Computed values

Zr2CSe MAX phase (P63/mmc) was studied in r2SCAN+rVV10, where its compression modulus equals 163 GPa.
HfSnBi (P4/nmm, tetragonal) was studied in r2SCAN+rVV10, where its compression modulus equals 92 GPa.
Within r2SCAN meta-GGA, LaMg2TaN4 (Pmn2_1, orthorhombic) is found to have a compression modulus of 116 GPa.
Ti2IrGa3 (P6_3/mmc, hexagonal) was studied in r2SCAN meta-GGA, where its compression modulus equals 160 GPa.
GaGeO3 (P2_1/c, monoclinic) was studied in r2SCAN meta-GGA, where its compression modulus equals 106 GPa.
BaLaAu4 (P6/mmm) was studied in r2SCAN meta-GGA, where its compression modulus equals 62 GPa.
Within r2SCAN meta-GGA, ZrTiSbAs (P-6m2) is found to have a compression modulus of 112 GPa.
Sc2ZrN3 (P-3m1, trigonal) was studied in r2SCAN meta-GGA, where its compression modulus equals 229 GPa.
La2PdCuZn4 (Amm2, orthorhombic) was studied in PET-MAD-S 1.6 (machine-learned potential), where its compression modulus equals 71 GPa.
BaZn2GaSi (I4mm, tetragonal) was studied in r2SCAN meta-GGA, where its compression modulus equals 60 GPa.
Within GFN1-xTB (tight binding), Ga3BP4 (Amm2, orthorhombic) is found to have a compression modulus of 83 GPa.
Within DFT (PBEsol), LiBiF6 (P312, trigonal) is found to have a compression modulus of 23 GPa.
Rh2ZnGa (Fm-3m, cubic) was studied in r2SCAN meta-GGA, where its compression modulus equals 209 GPa.
Within r2SCAN meta-GGA, BaCuZn (P-6m2, hexagonal) is found to have a compression modulus of 36 GPa.
Within HSE06 hybrid DFT, V3GaC (Pm-3m, cubic) (constrained to the Ti3GaC lattice) is found to have a compression modulus of 127 GPa.
Within SevenNet-l3i5 (machine-learned potential), LiAgAsCl6 (C2, monoclinic) is found to have a compression modulus of 6 GPa.
Within r2SCAN meta-GGA, YNi3AlB (P6/mmm, hexagonal) is found to have a compression modulus of 156 GPa.
Within r2SCAN meta-GGA, scheelite-type CaSeO4 is found to have a compression modulus of 88 GPa.
AgAu2Zn (P4/mmm, tetragonal) was studied in r2SCAN meta-GGA, where its compression modulus equals 129 GPa.
Within r2SCAN meta-GGA, Sm2Mo4O15 (P-1, triclinic) is found to have a compression modulus of 62 GPa.
Ca2MgPAs (Cmc2_1, orthorhombic) was studied in DFT (PBEsol), where its compression modulus equals 50 GPa.
Within r2SCAN meta-GGA, HfTaGe (I4/mmm, tetragonal) is found to have a compression modulus of 167 GPa.
Within HSE06 hybrid DFT, CuTa2Sb3 (P-4m2, tetragonal) is found to have a compression modulus of 139 GPa.
BaCrO4 (Pnma) was studied in r2SCAN meta-GGA, where its compression modulus equals 55 GPa. As measured, it has a bulk modulus of 53 GPa (high-pressure X-ray diffraction in methanol-ethanol).